Calculated properties

With r2SCAN+rVV10, we obtain for MgIn2Bi2 (Cm, no. 8) an elastic constant C44 of 14.4 GPa, an elastic constant C55 of 8.8 GPa, an elastic constant C66 of 4.7 GPa, an elastic constant C15 of 5.0 GPa, an elastic constant C25 of 4.5 GPa and an elastic constant C35 of 12.5 GPa. With r2SCAN on a learned potential's paths, we obtain for Ba vacancy hopping in Ba2InAlO5 (P63/mmc, no. 194) (ion charge: 2, path: the easiest) a migration energy of 1.79 eV. With r2SCANh, we obtain for α-Na2MoO4 a length of lattice vector a of 9.049 Å. When it is measured, a = 9.108 Å (298 K). Calculations on LiMgSeI (R3m, no. 160) with r2SCAN+rVV10 shifted to the HSE06 gap yield an absorption threshold for vertical transitions at α = 1 μm⁻¹ of 4.05 eV, a theoretical absorption onset energy minus bandgap of 0.03 eV, an absorption threshold for vertical transitions at α = 10 μm⁻¹ of 4.86 eV, a coefficient of direct absorption for 589 nm light of 0.00 per μm and an ideal solar cell efficiency η (thickness L = 0.5 μm, direct absorption) of 0.0 %.